First-principles data

We ran r2SCAN on 6H-perovskite Ba3TiIr2O9 (remark: metallic, and in good metals electrons carry most of the heat) and found that its K/G is 2.28, its longitudinal sound velocity is 5.42 km/s, its shear wave velocity is 2.85 km/s, its average elastic wave velocity vm is 3.18 km/s, its Debye temp. is 399 K and its κ_min is 1.1 W/(m·K).

When AgPdCrO4 (space group No. 74) is calculated with r2SCAN+U, the elastic stiffness constant C11 is 204 GPa, the elastic stiffness constant C12 is 127 GPa, the elastic stiffness constant C13 is 131 GPa, the elastic stiffness constant C22 is 255 GPa, the elastic stiffness constant C23 is 159 GPa and the elastic stiffness constant C33 is 200 GPa.

When LaAlO3 (110) [Pm-3m] on top of La2O3 (0001) [P-3m1] is calculated with r2SCAN+rVV10, the W_sep is 1.58 J m-2, the minimum interfacial distance is 1.84 angstrom and the interface dipole Δ is 1.11 eV.

When Y4PNSe2 (space group No. 10) is calculated with r2SCAN, the volume per atom is 21.2 Å^3/atom.

When Ca3As2P (space group P-62m) is calculated with SevenNet-0 (machine-learned potential), the frequency of the lowest Γ-point optical mode (negative values denote imaginary frequencies) is 72.49 cm^-1.

When Cs10CaSn12 (space group No. 217) is calculated with r2SCAN, the nearest-neighbour Sn–Sn distance is 2.91 angstrom, the nearest-neighbour Ca–Sn distance is 3.48 angstrom and the nearest-neighbour Cs–Sn distance is 3.90 angstrom.

We ran r2SCAN on SrPdSn (space group No. 189) and found that its ħω_p is 3.83 eV, its Fermi velocity vF (rms) is 5.97 ×10⁵ m/s, its ρ0λ product is 21.4 ×10⁻¹⁶ Ω m², its minimum plasma frequency is 3.42 eV, its ωp,max is 4.02 eV and its resistivity scaling figure of merit ρλ for the best axis is 20.6 ×10⁻¹⁶ Ω m².

When Hg6S2SeTe3 (space group No. 156) is calculated with r2SCAN, the volume per atom is 31.2 Å^3/atom.

We ran r2SCAN with HSE06 band edges on a cadmium-site vacancy (VCd) in Cd3BeS4 (space group No. 215) (in the growth that favours it most) (remark: further charges may be stable) and found that its formation energy at the VBM for charge state +4 is 0.33 eV, its formation energy at the VBM for charge state +2 is 0.58 eV, its formation energy at the VBM for charge state 0 is 2.68 eV, its formation energy at the VBM for charge state -1 is 3.21 eV and its formation energy at the VBM for charge state -2 is 4.60 eV.

We ran MS-B86bl on ZnB2O4 (space group No. 15) and found that its calculated minimum vertical band gap is 4.957 eV.

When NbZr2TiN4 (space group No. 25) (on the lattice of HfZr2TiN4) is calculated with r2SCAN, the average nearest-neighbour interatomic distance is 2.211 angstrom and the mean bond length between the Nb site and its 6 nearest neighbours is 2.247 angstrom.

When BaRh2In2 (space group I4/mmm) is calculated with r2SCAN, the interband ε2 averaged over 800–2500 nm is 44.

When UOsGa5 (space group No. 123) is calculated with r2SCAN, the size of the spin moment per uranium atom with spin-orbit interaction included is 1.99 μ_B.

We ran r2SCAN+rVV10 on GaF3 (10-14) [R-3c] on top of HfO2 (110) [Pca21], lattice match 3 and found that its W_sep is 2.54 J m-2, its minimum interfacial distance is 1.89 angstrom and its interface dipole Δ is 4.26 eV.

When MgCd2O3 (space group P3m1) is calculated with HSE06, the calculated band gap is 1.44 eV.

We ran r2SCAN+rVV10 on ScTe2 (space group No. 12) and found that its bulk modulus K is 62 GPa.

Measurements on CuAlO2 (R-3m) find a density of 5.06 g/cm³ (delafossite). We ran r2SCAN on delafossite CuAlO2 (space group R-3m) and found that its ρ is 5.14 g/cm3, its energy relative to competing phases is -27 meV/atom and its cohesive energy of the solid is 5.58 eV atom⁻¹.

When AgIr2S4 (space group No. 227) is calculated with r2SCAN, the mean Bader basin volume V_Bader of Ag is 21.6 Å^3, the mean Bader basin volume V_Bader of Ir is 15.9 Å^3 and the mean Bader basin volume V_Bader of S is 19.1 Å^3.

When Pt9ZnSn2 (space group No. 123) is calculated with r2SCAN, the imaginary part of the interband dielectric function at 3 eV is 18 and the imaginary part of the interband dielectric function at 5 eV is 7.3.

When the (110) surface of MnCr2O6 (space group P42/mnm) is calculated with r2SCAN, the surface energy γ is 1.08 J m-2.

When BaMg2InSn (space group P4/nmm) is calculated with r2SCAN, the imaginary part of the interband dielectric function at 0.5 eV is 11, the imaginary part of the interband dielectric function at 0.75 eV is 17, the imaginary part of the interband dielectric function at 1 eV is 13, the imaginary part of the interband dielectric function at 1.25 eV is 12, the imaginary part of the interband dielectric function at 1.5 eV is 14 and the imaginary part of the interband dielectric function at 2 eV is 16.

We ran r2SCAN+rVV10 on ZnIn2Bi (space group No. 123) and found that its volume per atom is 24.5 Å^3/atom.

Experimentally, KB5O7(OH)2 (P21/c) has a volume of 10.90 Å³/atom (100 K, diffraction). We ran r2SCAN on KB5O7(OH)2 (space group No. 14) and found that its volume per atom is 11.0 Å^3/atom.

We ran r2SCAN on Ba2Au5In3 (space group No. 115) and found that its spectral reflectance R(λ) at 450 nm is 54 %, its spectral reflectance R(λ) at 550 nm is 58 %, its spectral reflectance R(λ) at 633 nm is 66 % and its spectral reflectance R(λ) at 650 nm is 66 %.

We ran r2SCAN on Ni5Ge3 (space group C2/c) and found that its calculated band gap is 0.00 eV.

We ran SevenNet-0 (machine-learned potential) on B2 RhIn (-1% biaxial strain in the (001) plane) and found that its frequency of the lowest Γ-point optical mode (negative values denote imaginary frequencies) is 148.7 cm^-1.

When CsGa3 (space group No. 119) is calculated with HSE06, the calculated band gap is 0.47 eV.

We ran r2SCAN on Lu6Ni2Sn (space group No. 71) and found that its ħω_p is 1.49 eV, its Fermi velocity vF (rms) is 1.79 ×10⁵ m/s, its ρ0λ product is 44.6 ×10⁻¹⁶ Ω m², its minimum plasma frequency is 1.36 eV, its ωp,max is 1.63 eV and its resistivity scaling figure of merit ρλ for the best axis is 40.5 ×10⁻¹⁶ Ω m².

We ran PBEsol + SOC on Zr3RhIrIn3 (space group No. 174) and found that its plasma frequency is 3.1 eV, its rms electron speed at EF is 0.43 ×10⁶ m/s, its logarithmic average phonon frequency ω_log is 14 meV, its coupling-weighted RMS phonon energy is 16 meV, its product λ⟨ω²⟩ of electron-phonon coupling strength and mean-square phonon energy is 77 meV² and its phonon energy at 50% of the integrated e-ph coupling strength λ is 14 meV.

We ran HSE06 on p-type conduction in TmBi (space group No. 225) and found that its 900 K Seebeck coefficient when doped to 1e+18 carriers per cubic centimeter is -15 μV/K, its 900 K Seebeck coefficient when doped to 1e+19 carriers per cubic centimeter is -15 μV/K, its 900 K Seebeck coefficient when doped to 1e+20 carriers per cubic centimeter is -13 μV/K and its 900 K Seebeck coefficient when doped to 1e+21 carriers per cubic centimeter is 15 μV/K.

We ran r2SCAN on Mg6Sn2Ge (space group No. 71) and found that its volume per atom is 24.3 Å^3/atom.

We ran PET-MAD-S 1.6 (machine-learned potential) on MgZn4Se3Te2 (space group Cm) (+1% biaxial strain in the (001) plane) and found that its volume per atom is 26.0 Å^3/atom.